| formula | space group | case | method | remark | result | expt. |
|---|---|---|---|---|---|---|
| SrMnO2(SO4) | P-1 | - | r²SCAN+U | - | largest atomic moment 2.61 μB; magnetisation 0.00 T; lead of parallel spins over the best other order -6 meV per magnetic atom | - |
| LaAuO3 | P21/m | at 300 K | r²SCAN | - | lattice thermal conductivity within one 100 nm grain (a) 4.3 W/(m K); lattice thermal conductivity within one 100 nm grain (b) 8.4 W/(m K); lattice thermal conductivity within one 100 nm grain (c) 5.9 W/(m K) | - |
| AuInS2 | P2_1 | - | r²SCAN+rVV10 shifted to the HSE06 gap | - | refractive index at long wavelengths 2.57; electronic permittivity 6.61; refractive index at 589 nm 2.79; birefringence at long wavelengths 0.154; birefringence at 589 nm 0.223; onset of direct absorption at 1 per μm 2.19 eV | - |
| TlSrMnBr6 | P-3 | - | r²SCAN+U+rVV10 | - | mean Bader charge (Tl) 0.93 e; mean Bader charge (Sr) 1.59 e; mean Bader charge (Mn) 1.35 e; mean Bader charge (Br) -0.65 e | - |
| film of face-centered cubic Ag(111) on cubic CdS(111)A, lattice match 3 | - | - | r²SCAN+rVV10 with HSE06 band edges | this method failed a lab check: a barrier's change between two metals on one substrate | electron barrier 0.639 eV; hole barrier 1.47 eV | Ag on CdS: Schottky barrier for electrons 0.56 eV (300 K, n-type) |
| Na3Er3ThTe8 | R-3m | - | HSE06 | 4f levels left out | calculated least direct gap 1.77 eV; calculated band gap with spin-orbit coupling 1.46 eV; calculated least direct gap with spin-orbit coupling 1.46 eV | - |
| alpha-quartz SiO2 | P3221 | F on O's site next to interstitial H | r²SCAN | - | binding energy (positive if they attract) (F_O(+1) + H_i(+1) → F_O–H_i(+2)) -0.66 eV; binding energy (positive if they attract) (F_O(+1) + H_i(-1) → F_O–H_i(0)) 3.61 eV; binding energy (positive if they attract) (F_O(-1) + H_i(-1) → F_O–H_i(-2)) -0.53 eV | - |
| orthorhombic AlGaN2(100) [wurtzite (11-20)] with a cubic Cu3VS4(100) overlayer | - | - | r²SCAN+rVV10 | - | shortest distance across 1.88 Å | - |
| Na3Sc2V3O12 | Ia-3d | - | r²SCAN+U | - | density 3.37 g/cm³; energy above competing phases -47 meV/atom | - |
| LaAlGa2O6 | R-3 | - | TM | - | formation energy -2.63 eV per atom | - |
| K3SnTe3 | P2_1/c | - | r²SCAN+rVV10 | - | volume 39.5 Å³ per atom | volume 40.08 Å³/atom (diffraction) |
| Zn4B6O13 | I-43m | N_{O} defect, Wyckoff position 2a (0, 0, 0) | r²SCAN with HSE06 band edges | - | transition level above valence band (0/-1) 2.02 eV; transition level below conduction band (0/-1) 3.46 eV | - |
| La6GeP2S3 | C2/m | - | r²SCAN+rVV10 | - | wavelength (dip in reflectance) 610 nm; reflectance (dip in reflectance) 21 % | - |
| Cd2V2O7 | C2/m | at 300 K | r²SCAN | - | lattice thermal conductivity 2.6 W/(m K); isotopically pure lattice thermal conductivity 2.6 W/(m K); lattice thermal conductivity in 100 nm grains 2.1 W/(m K); lattice thermal diffusivity 1.2 mm²/s; isochoric heat capacity 2.24 MJ/(m³ K); heat capacity weighted anharmonic linewidth percent of frequency 5.0 | - |
| BaNb2O4 | Pbcm | Cl on O's site, site 4d at 0.48 0.65 0.25, in the growth that favours it most | r²SCAN with HSE06 band edges | - | formation energy with Fermi level at valence band top (charge 0) 2.97 eV; formation energy with Fermi level at valence band top (charge -1) 3.56 eV | - |
| film of cubic Laves phase PrPt2(111) on rhombohedral IrF3(01-12) | - | - | r²SCAN+rVV10 with HSE06 band edges | this method failed a lab check: a barrier's change between two metals on one substrate; 4f levels left out | electron barrier 2.12 eV; hole barrier 1.11 eV | - |
| Ta2Cu | I4/mcm | - | PET-OMat-S (machine-learned potential) | - | elastic constant C44 74.20 GPa; Poisson's ratio (Hill average) 0.328; longitudinal speed of sound in a polycrystal 4.514 km/s; transverse speed of sound in a polycrystal 2.284 km/s; elastic Debye temperature 301.8 K | - |
| ordered Ge0.75Sn0.25Se0.25Te0.75 | R3m | - | r²SCAN | - | electron effective mass 0.23 electron masses | - |
| Zr4CoPdAs2 | Pm | - | r²SCAN | - | nearest neighbours (Co–As) 2.49 Å; nearest neighbours (Pd–As) 2.57 Å; nearest neighbours (Zr–Co) 2.65 Å; nearest neighbours (Zr–As) 2.74 Å | - |
| BeMnGa4Se8 | P-4 | - | r²SCAN | - | energy above hull 11 meV/atom; cohesive energy 3.53 eV/atom; density 4.87 g/cm³ | - |
| C18H30CdN4O6S2 | P-1 | - | HSE06 | - | calculated least direct gap 3.93 eV; calculated band gap with spin-orbit coupling 3.91 eV | - |
| Cu3(OH)2F4 | P21/c | - | r²SCAN and HSE06 | - | highest polar longitudinal frequency 3397 cm-1 | - |
| CsVMo2O8 | P-3m1 | - | r²SCAN+U | - | volume 19.0 Å³ per atom | volume 18.45 Å³/atom (diffraction) |
| β-Ga2O3 | C2/m | Ge on Ga's site next to a vacancy of Ga | PBE0 | - | transition level above valence band (0/-2) 1.98 eV | - |
| Mo2Ir3Ni3 | P-6m2 | - | PET-OMat-S (machine-learned potential) | - | bulk modulus 276 GPa | - |
| La3PtNTe | P2_1/m | - | r²SCAN+rVV10 | - | field gradient Vzz (N) -1.23 ×10²¹ V/m²; field gradient's asymmetry (N) 0.34; quadrupole coupling size (N) 0.610 MHz; highest NQR line (N) 0.510 MHz; field gradient Vzz (Te) 6.95 ×10²¹ V/m²; field gradient's asymmetry (Te) 0.07 | - |
| orthorhombic inverse perovskite Sr3SiO (001) | - | 10.6 Å slab | HSE06 | - | calculated band gap 0.46 eV | bulk Sr3SiO (Pnma): band gap 0.84 eV (powder, diffuse reflectance) |
| a-HfTiOx (Hf:Ti = 53:47) | - | - | r²SCAN | a learned potential made the glass | static dielectric constant 23.222 | - |
| Rb3TaSeTe3 | R3m | same cell size and shape as K3TaSeTe3 | DSH | - | calculated band gap 2.78 eV | - |
| TiFe3 | Fm-3m | - | r²SCAN | - | formation energy -0.12 eV per atom | - |
| SrNi4P3 | P4/mmm | - | r²SCAN | - | volume 15.0 Å³ per atom | - |
| BaSb2P | C2/m | - | r²SCAN+rVV10 | - | formation energy -0.65 eV per atom | - |